Calculated properties

Within r²SCAN+rVV10 with HSE06 band edges, F-43m ScAuSn(110)/R-3m RbLuO2(10-11), lattice match 2 is found to have a VBM of ScAuSn relative to RbLuO2 of 4.29 eV and a CBM of ScAuSn relative to RbLuO2 of -0.725 eV.

Within r2SCAN, Hf2MnRh (Fm-3m) is found to have a plasma energy ħω_p of 2.41 eV, a root-mean-square Fermi velocity of 3.81 ×10⁵ m/s and a ρ0λ product of 35.7 ×10⁻¹⁶ Ω m².

Within HSE06 with spin–orbit coupling, the interface of CdSSe (93.75% Se) with Zn0.25Cd0.75S0.375Te0.625, coherently strained to (001)-oriented GaSb is found to have a CBM of Zn0.25Cd0.75S0.375Te0.625 relative to CdS0.0625Se0.9375 of 0.431 eV, a VBM of CdS0.0625Se0.9375 relative to Zn0.25Cd0.75S0.375Te0.625 of -0.536 eV, a calculated band gap of CdS0.0625Se0.9375 of 1.412 eV and a calculated band gap of Zn0.25Cd0.75S0.375Te0.625 of 1.307 eV.

YbPb (P4/mmm) was studied in MACE-MPA-0 (machine-learned potential), where its atomic volume equals 30.0 A^3/atom. Experimentally, it has a volume of 28.72 Å³/atom (diffraction).

NaSr2BiS4 (Imma) was studied in r²SCAN+rVV10, where its electron density-of-states effective mass equals 0.87 m_0, its effective density of states in the conduction band at 300 K equals 2e+19 cm^-3, its E_CB2 − E_CB1 equals 0.79 eV, its effective mass (holes) equals 1.3 m_0, its hole density-of-states effective mass equals 2.4 m_0 and its valence-band effective DOS at 300 K equals 9.6e+19 cm^-3.

SrPt2Cu3 (P6/mmm) was studied in r2SCAN, where its absolute value of eQV_zz/h at the copper nucleus equals 29.2 MHz and its highest Cu NQR frequency equals 14.6 MHz.

BSi2As (I-42d) was studied in PET-OMAD-S (machine-learned potential), where its wavenumber of the lowest-lying optical phonon at the Brillouin zone centre (negative if imaginary) equals 143.3 cm-1.

The (110) surface of CdTe (cadmium(II) telluride) was studied in r²SCAN+rVV10, where its surface energy equals 0.37 J/m2.

Within SCAN+rVV10, Ni2B (dinickel boride) (I4/mcm) (+4.5% shear deformation between [001] and [100]) is found to have a calculated band gap of 0.00 eV. Experimentally, unstrained Ni2B (I4/mcm) has a band gap of 0 eV (metallic, no gap).

LaCo4B (P6/mmm) was studied in r2SCAN (remark: not an altermagnet), where its transport spin polarization for the optimal current direction equals 0.00 %, its maximal altermagnetic spin-splitting energy equals 0.00 eV and its average altermagnetic (AM) splitting of opposite-spin bands equals 0.000 eV.

LaZrSbO6 (P312) was studied in PBEsol, where its me* equals 0.57 m_0.

Rb2ZrF6 (rubidium hexafluorozirconate) (Cmcm) was studied in HSE06, where its calculated band gap equals 8.16 eV.